DFT results

G0W0@r2SCAN gives monoclinic zinc tungstate a calculated smallest vertical QP gap minus fundamental QP gap (G₀W₀ without e–h interaction) of 0.00 eV.
r²SCAN gives K2Te (Fm-3m) (+2% biaxial strain in the (001) plane) a strain energy per atom of 2.817 meV/atom and a mean in-plane stress σ∥ (positive = tensile) of 0.503 GPa.
HSE gives gallium selenide (C2/m) a calculated minimum direct band gap of 2.35 eV. When GaSe (phase not stated) is measured, the smallest direct gap is 2.0 eV (single crystal, 298 K, E0 reflection peak at zone centre, same for both polarizations).
r²SCAN predicts that B2Na3O6Tb (P212121) has a mean linear thermal expansion coefficient at room temperature within the full quasi-harmonic approximation (r2SCAN) of 6.7 ppm/°C, an absolute ratio of negative- to positive-Grüneisen mode contributions to thermal expansion at room temperature, calculated with r²SCAN of 36 % and a lowest axial thermal expansivity at room temperature from DFT with the r2SCAN functional of -41.0 ppm/°C.
PBE+SOC predicts that ruthenium aluminide (P-6m2) (on the lattice of RuCu) has a N(E) within ~0.2 eV of EF of 0.721 states/eV per atom and a Fermi-surface average of vF of 5.400 10⁵ m/s.
HSE06@PBE gives ordered Mg0.5Zn0.5O (P3m1) a calculated direct band gap of 3.593 eV. Experimentally, Mg0.5Zn0.5O (alloy, P63mc) has a band gap of 4.5 eV (film).
r2SCAN+D3(BJ) gives B2 CuZn (110) (12.5 Å film) (remark: doubtful: it includes the strain energy of another functional's geometry) a surface energy per unit area of 1.78 J m⁻².
rSCAN gives ordered ZnS0.5Te0.5 (P3m1) an average volume per atom of 23.9 Å³/atom.
r²SCAN gives BBeLiO3 (P1) a mass density of 2.63 g/cc and a cohesion energy of 5.99 eV atom⁻¹.
r2SCAN+rVV10 gives Br3CsK2 (Cmcm) an average volume per atom of 48.2 Å³/atom.
Pollmann-Büttner model on r2SCAN+rVV10, with the ions' screening gives RbKNa2Br4 (R-3m) a direct excitonic binding energy corrected for screening by lattice polarization of 0.4237 eV and a radius of the direct exciton with lattice screening of 4.7 Å.
r2SCAN+U gives AgF7V (Cmcm) a site magnetic moment (max.) of 0.57 μB, a net magnetization of 0.00 T and a lowest energy among non-FM spin configurations, referenced to FM of -13.1 meV per magnetic atom.
LDA predicts that calcium chloride (Fm-3m) (remark: without LO-TO splitting) has an ω_max(Γ) of 206 cm^-1.
r²SCAN predicts that Ac3Th (P4/mmm) has an E_form of 0.08 eV atom⁻¹.
an independent-particle absorption spectrum (r2SCAN+rVV10, shifted to HSE06's gap) predicts that C2Cs2Pd (P-3m1) has a double refraction for 589 nm light of 0.976, an index of refraction n for 589 nm light of 2.52 and a calculated optical absorption edge minus bandgap of 0.07 eV.
GGA-PBEsol gives Ru4ScZr3 (Im-3m) a bulk modulus K of 191 GPa.